{"formula": "orthorhombic CaHf2O8Te", "sg": "Cmmm", "xc": "r2SCAN", "electron Frohlich coupling": 2.49, "electron polaron binding [meV]": 185, "electron polaron mass [m_e]": 1.4, "hole Frohlich coupling": 4.06, "hole polaron binding [meV]": 308, "hole polaron mass [m_e]": 6.0}
{"formula": "tetragonal CoIn8Tm2", "sg": "P4/mmm", "xc": "PBEsol", "shear modulus [GPa]": 34, "Young's modulus [GPa]": 89}
{"formula": "(001)-oriented tetragonal CaP2Pd2 surface", "sg": "I4/mmm", "case": "half a plane of P termination above Ca and, on the other side, half a plane of P termination above 2 Pd", "xc": "r2SCAN", "mean surface energy [J/m²]": 1.02, "mean tensile surface stress averaged over directions [N/m]": 1.0}
{"formula": "C3H5As3O8", "sg": "Cmc21", "xc": "SevenNet-l3i5+D3(BJ) (machine-learned potential)", "remark": "without LO-TO splitting", "highest zone-center phonon [cm-1]": 3087}
{"formula": "Ag16TiSi7S24", "sg": "P1", "xc": "r2SCAN", "electronic permittivity by r2SCAN": 6.00}
{"formula": "rhombohedral Cd3Hg2S5", "sg": "R3m", "case": "-1% uniaxial strain parallel to [0001]", "xc": "HSE06", "lowest optical phonon at the zone centre (negative if imaginary) [cm⁻¹]": 23.75}
{"formula": "HeAs2O3", "sg": "Fd-3m", "xc": "r2SCAN+rVV10 shifted to the HSE06 gap", "refractive index at long wavelengths": 1.83, "electronic permittivity": 3.34, "refractive index at 589 nm": 1.86, "Abbe number": 34, "onset of direct absorption at 1 per μm [eV]": 5.51, "calculated onset above band gap [eV]": 0.23}
{"formula": "rock-salt InP", "sg": "Fm-3m", "case": "-0.75% uniaxial strain along [111]", "xc": "PET-OMat-S (machine-learned potential)", "volume [Å³/atom]": 21.2, "measured": "unstrained InP (F-43m): volume = 25.41 Å³/atom (diffraction)"}
{"formula": "Ag2BeSiTe4", "sg": "I-4", "case": "at 300 K", "xc": "r2SCAN+rVV10", "cubic forces at classical thermal displacements percent of harmonic": 21, "four phonon percent of heat carrying phonons scattering": 23, "tunnelling percent of conductivity": 6}
{"formula": "monoclinic K3La2S6Y", "sg": "C2/m", "xc": "r2SCAN+rVV10", "mean Bader charge (K) [e]": 0.81, "mean Bader charge (La) [e]": 1.92, "mean Bader charge (Y) [e]": 2.04, "mean Bader charge (S) [e]": -1.38}
{"formula": "NaAl11O17", "sg": "P63/mmc", "xc": "revPBE+D3", "formation energy [eV/atom]": -2.88}
{"formula": "monoclinic Au9BaPd3", "sg": "C2/m", "xc": "r2SCAN", "plasma frequency [eV]": 4.28, "rms Fermi velocity [×10⁵ m/s]": 6.39, "resistivity times mean free path [×10⁻¹⁶ Ω m²]": 18.6, "lowest plasma frequency [eV]": 3.71, "highest plasma frequency [eV]": 4.69, "resistivity times mean free path along best axis [×10⁻¹⁶ Ω m²]": 16.2}
{"formula": "A-site-ordered perovskite Cu3EuFe4O12", "xc": "r2SCAN+U", "magnetic moment [μB/atom]": 0.00}
{"formula": "hexagonal Al3TiZr5", "sg": "P63/mcm", "xc": "r2SCAN", "log moment slope with log volume": 1.34, "hydrostatic bulk modulus [GPa]": 106}
{"formula": "tetragonal Br6Cs2Ru", "sg": "I4/mmm", "xc": "r2SCAN+rVV10", "distance to the next valence band of its spin [eV]": 0.51}
{"formula": "telluronevskite (Bi3Se2Te)", "sg": "P-3m1", "xc": "r2SCAN+rVV10", "shear modulus [GPa]": 18.7, "Young's modulus [GPa]": 47.4, "Poisson ratio": 0.27, "density [g/cm³]": 7.98, "hydrostatic bulk modulus [GPa]": 31.8, "universal anisotropy index": 1.8}
{"formula": "rhombohedral B8Hf2Ti3Zn", "sg": "R-3m", "xc": "PBEsol", "magnetic moment [μB/atom]": 0.00}
{"formula": "Si2N2O", "sg": "Cmc21", "case": "C on N's site next to a vacancy of N", "xc": "PBE0", "remark": "C_N–v_N(0) can rearrange into a lower defect; C_N–v_N can rearrange into a lower defect; v_N can rearrange into a lower defect", "binding energy (positive if they attract) (C_N(-1) + v_N(+1) → C_N–v_N(0)) [eV]": 1.35}
{"formula": "Ta5WSn2", "sg": "P-4m2", "xc": "HSE06", "density of states within about 0.4 eV of the Fermi level [states/eV per atom]": 0.533}
{"formula": "hexagonal Mo3Se8V", "sg": "P-6m2", "xc": "PBEsol+U", "remark": "without LO-TO splitting", "highest zone-center phonon [cm-1]": 362}
{"formula": "hexagonal NaPSr", "sg": "P-62m", "xc": "r2SCAN+rVV10", "energy above hull [meV/atom]": 0.0, "cohesive energy [eV/atom]": 3.21, "density [g/cm³]": 3.13}
{"formula": "tetragonal Al4GaPt", "sg": "I41/amd", "xc": "r2SCAN", "states at the Fermi level [per eV per atom]": 0.23}
{"formula": "monoclinic GeSe6Si2", "sg": "C2/c", "case": "temperature: 300 K", "xc": "r2SCAN+rVV10", "lattice thermal conductivity (a) [W/(m K)]": 2.1, "lattice thermal conductivity (b) [W/(m K)]": 1.6, "lattice thermal conductivity (c) [W/(m K)]": 1.7}
{"formula": "monoclinic K2LaO4Pu", "sg": "P2/m", "xc": "r2SCAN", "calculated least direct gap [eV]": 1.03, "calculated band gap with spin-orbit coupling [eV]": 0.81}